Simulation summary

## monoclinic Zn3Nb4Sc2C3 (C2/c)
DFT-r2SCAN results
resistivity times mean free path along worst axis: 35.7 ×10⁻¹⁶ Ω m²

## monoclinic VKP2S7 (C2)
DFT-r2SCAN results
electrons per atom (filled shells, K 3p): 6.0
band centre from the valence band top (filled shells, K 3p): -13.83 eV
electrons per atom (filled shells, V 3d): 3.6
band centre from the valence band top (filled shells, V 3d): -1.68 eV
electrons per atom (filled shells, P 3p): 2.8
electrons per atom (filled shells, S 3p): 4.6

## orthorhombic Np2NaF9 (Pnma)
DFT-r2SCAN results
electron density of states mass: 8.2 m_e
effective density of conduction states at 300 K: 5.8e+20 per cm³
distance to the next conduction band of its spin: 0.00 eV
distance to the conduction bottom of the other spin: 0.96 eV
hole mass: 18 m_e
hole density of states mass: 12 m_e

## Sr3Ga4O9 (P-1)
GW (G₀W₀@r2SCAN) results
calculated band gap: 5.5 eV

## H-lanthanum borate, at 300 K
DFT-r2SCAN results
lattice thermal conductivity within one 100 nm grain (a): 2.3 W/(m K)
lattice thermal conductivity within one 100 nm grain (b): 2.2 W/(m K)
lattice thermal conductivity within one 100 nm grain (c): 1.4 W/(m K)

## hexagonal Zr5GeSb3 (P63/mcm)
DFT-r2SCAN results
formation energy: -0.9 eV/atom

## tetragonal AuPtSr4 (P4/mmm)
DFT-r2SCAN results
elastic constant (C11): 43.3 GPa
elastic constant (C12): 37.6 GPa
elastic constant (C13): 12.9 GPa
elastic constant (C33): 65.6 GPa
elastic constant (C44): 2.7 GPa
elastic constant (C66): 28.1 GPa

## tetragonal CuPt6Y (P4/mmm)
DFT-r2SCAN results
calculated band gap with spin-orbit coupling: 0.00 eV

## orthorhombic As2SeS2 (Pmn21)
DD-r2SCANH with spin-orbit coupling results
excess of the least direct gap over the band gap by DD-r2SCANH: 0.15 eV

## monoclinic Th3BSe2 (C2/m)
r2SCAN+rVV10 results
unscreened plasma energy of free electrons: 3.01 eV
least unscreened plasma energy over polarisations: 2.06 eV
lowest plasmon: 13.53 eV
sunlight absorbed by an opaque piece: 51 %
daylight through a 10 nm film: 47 %
width of hyperbolic range: 0.00 eV

## monoclinic BiS2 (bismuth disulfide) (C2/m), F_S, site 4i at 0.16 0 0.84, in the growth that favours it most
r2SCAN+rVV10 with HSE06 band edges results
formation energy with Fermi level at valence band top (charge +1): 0.02 eV
formation energy with Fermi level at valence band top (charge -1): 2.94 eV

## monoclinic C12H30I4N2 (C2/m), at 1.5 GPa
DFT-r2SCAN results
remark: doubtful: two programs disagree under PBEsol
lattice constant b: 7.478 Å
measured: C12H30I4N2 (C2/m): a = 25.963, b = 7.559, c = 5.826 Å (single crystal, 295 K, single-crystal X-ray diffraction, on the paper's own axes)

## tetragonal Al2Mn3TiGe2 (P-4m2)
DFT-r2SCAN results
volume: 14 Å³/atom

## triclinic CaP3 (calcium triphosphide) (P-1), conduction electrons
HSE06+SOC results
highest power factor over relaxation time (300 K): 1.8 ×10¹⁰ W/(m K² s)
highest power factor over relaxation time (600 K): 5.2 ×10¹⁰ W/(m K² s)
highest power factor over relaxation time (900 K): 13 ×10¹⁰ W/(m K² s)

## orthorhombic NpSr2Se4 (Pbam)
r2SCAN+rVV10 results
field gradient Vzz (Sr): 3.34 ×10²¹ V/m²
field gradient's asymmetry (Sr): 0.87
quadrupole coupling size (Sr): 24.6 MHz
highest NQR line (Sr): 3.84 MHz

## orthorhombic ZnIrRh4 (Pmmm)
DFT-r2SCAN results
mean Bader charge (Rh): -0.08 e
mean Bader charge (Ir): -0.14 e
mean Bader charge (Zn): 0.45 e

## Ba2PtGaN (P21/m)
r2SCAN+rVV10 results
interband ε2 (0.5 eV): 14
interband ε2 (0.75 eV): 9.2
interband ε2 (1 eV): 7.8
interband ε2 (1.25 eV): 6.6
interband ε2 (1.5 eV): 5.2
interband ε2 (2 eV): 5.3

## orthorhombic AlLaBa2O5 (Pbcm)
an estimate of Ce³⁺'s light (r2SCAN+U ΔSCF and a learned potential's force constants) results
estimated Stokes shift of Ce³⁺: 0.31 eV
estimated width of each of Ce³⁺'s two emission bands at 300 K: 227 meV

## LuCuO2 (P63/mmc), holes
r2SCAN+SOC results
Seebeck coefficient at 300 K (doping 1e+18 per cm³): 817 μV/K
Seebeck coefficient at 300 K (doping 1e+19 per cm³): 619 μV/K
Seebeck coefficient at 300 K (doping 1e+20 per cm³): 420 μV/K
Seebeck coefficient at 300 K (doping 1e+21 per cm³): 222 μV/K

## rhombohedral Zn4Co2Mn (R-3m)
r2SCAN+rVV10 results
volume: 13 Å³/atom

## trigonal Ba3P6O6N8 (P-3), N_i
r2SCAN with HSE06 band edges results
remark: further charges may be stable
transition level above valence band (-2/-3): 2.23 eV
transition level below conduction band (-2/-3): 3.80 eV

## orthorhombic RhHoSi (Pnma)
DFT-r2SCAN results
elastic constant (C44): 92.7 GPa
elastic constant (C55): 68.1 GPa
elastic constant (C66): 84.5 GPa

## Pt2AgAuGa4 (Pm)
DFT-PBEsol results
volume: 16 Å³/atom

## α-manganese pyrovanadate
r2SCAN+U results
electron density of states mass: 4.6 m_e
effective density of conduction states at 300 K: 2.5e+20 per cm³
distance to the next conduction band of its spin: 0.01 eV
distance to the conduction bottom of the other spin: 0.36 eV
hole mass: 4.4 m_e
hole density of states mass: 3.8 m_e

## Hf2IrCu (Fm-3m)
DFT-r2SCAN results
permittivity at 633 nm (ε1): -4.3
permittivity at 633 nm (ε2): 13

## monoclinic Bi8Al15AgAs8 (C2)
r2SCAN+rVV10 results
bulk modulus: 57 GPa

## cubic NiRb2Cl6 (Fm-3m)
r2SCAN+U+rVV10 results
nearest neighbours (Ni–Cl): 2.23 Å
nearest neighbours (Rb–Cl): 3.42 Å

## Sc2TaCo2 (Immm)
DFT-r2SCAN results
elastic constant (C11): 170 GPa
elastic constant (C12): 132 GPa
elastic constant (C13): 80.2 GPa
elastic constant (C22): 230 GPa
elastic constant (C23): 58.5 GPa
elastic constant (C33): 155 GPa

## orthorhombic Gd4O4Se3 (Amm2)
DFT-r2SCAN results
mean Bader charge (Gd): 2.07 e
mean Bader charge (O): -1.38 e
mean Bader charge (Se): -0.92 e

## orthorhombic dicalcium stannide, at 300 K
DFT-r2SCAN results
lattice thermal conductivity within one 100 nm grain (a): 1.1 W/(m K)
lattice thermal conductivity within one 100 nm grain (b): 1.3 W/(m K)
lattice thermal conductivity within one 100 nm grain (c): 1.1 W/(m K)

## trigonal NiLi2O2 (P-3m1)
r2SCAN+U shifted to the HSE06 gap results
onset of direct absorption at 1 per μm: 5.34 eV
calculated onset above band gap: 0.16 eV
onset of direct absorption at 10 per μm: 5.53 eV
direct absorption at 589 nm: 0.00 per μm
efficiency of an ideal solar cell 0.5 μm thick by direct absorption: 0.0 %

## tetragonal Ra2BrCl3 (P-4m2)
r2SCAN+SOC results
valence spin splitting: 2 meV
valence spin splitting coefficient α: 0.08 eV Å
conduction spin splitting: 0.00 meV